Simulation summary

rock-salt HfN, +2% uniaxial strain along [001] / r2SCAN meta-GGA / density of states within about 0.2 eV of the Fermi energy: 0.303 states/eV per atom / Fermi velocity averaged over the Fermi surface: 10.86 10⁵ m/s / unscreened plasma energy averaged over polarisation directions: 9.238 eV / free-carrier plasma energy in the ab plane: 9.333 eV / free-carrier plasma energy in the c direction: 9.045 eV / directionally averaged resistivity–mean free path product: 6.665 10⁻¹⁶ Ω m²; vs measured: HfN (Fm-3m): plasma energy 8.09 eV (film, 295 K, Drude-Lorentz fit to published optical spectra)
AlB2-type NbB2 (#191), at 2 GPa / DFT (PBE) / density of states within about 0.2 eV of the Fermi energy: 0.349 states/eV per atom / Fermi velocity averaged over the Fermi surface: 8.095 10⁵ m/s
Ni2OsIr2 (C2/m) / r2SCAN meta-GGA / crystallographic density Dx: 18.02 g cm⁻³ / atomisation energy per atom: 6.29 eV/atom / N(EF): 0.93 per eV per atom
K2RbOI (#123) / r²SCAN+rVV10 / enthalpy of formation: -1.42 eV/atom
beta-AlLi (#227) / DFT-LDA / density of states within about 0.2 eV of the Fermi energy: 0.180 states/eV per atom / Fermi velocity averaged over the Fermi surface: 5.555 10⁵ m/s
ordered ZnSiAs1.5P0.5 (#5) / r2SCAN meta-GGA / net magnetization: 0.00 μB per atom
GeC7 (P-43m) / PET-OMAD-S (machine-learned potential) / polycrystalline P-wave velocity: 12.54 km/s / vt (polycrystal): 8.080 km/s / θD^el: 1376 K
PbI2 (I41/amd) / DFT (PBE) / enthalpy of formation: -0.62 eV/atom; vs measured: PbI2 (P-3m1): formation enthalpy -175 kJ/mol
CdSrOTe (#63) / DFT (PBE) / V/N: 25.2 Å³/atom
Ru2NaP2 (#139) / r²SCAN+rVV10 / crystallographic density Dx: 6.24 g cm⁻³ / decomposition energy (negative if stable): -35 meV/atom / atomisation energy per atom: 5.01 eV/atom / N(EF): 0.47 per eV per atom
Na11Te4F3 (I4mm) / r2SCAN meta-GGA / V/N: 22.5 Å³/atom
NpB4 (#127) / r2SCAN meta-GGA / net magnetization: 0.00 μB per atom
NbKS2 (#194) / PET-OMAD-S (machine-learned potential) / GH: 40.29 GPa / Hill-averaged Young's modulus: 102.5 GPa / elastic modulus C11: 121.6 GPa / elastic modulus C12: 60.73 GPa / elastic modulus C13: 37.08 GPa / elastic modulus C33: 160.2 GPa
NiYSb (#216), at 4.5 GPa / GW (G0W0@PBE) / theoretical band gap: 0.91 eV
ordered Cs0.5Li0.5BiS2 (#63) / DFT (PBE) / V/N: 27.0 Å³/atom
Mo2P (#194) / r2SCAN meta-GGA / enthalpy of formation: -0.31 eV/atom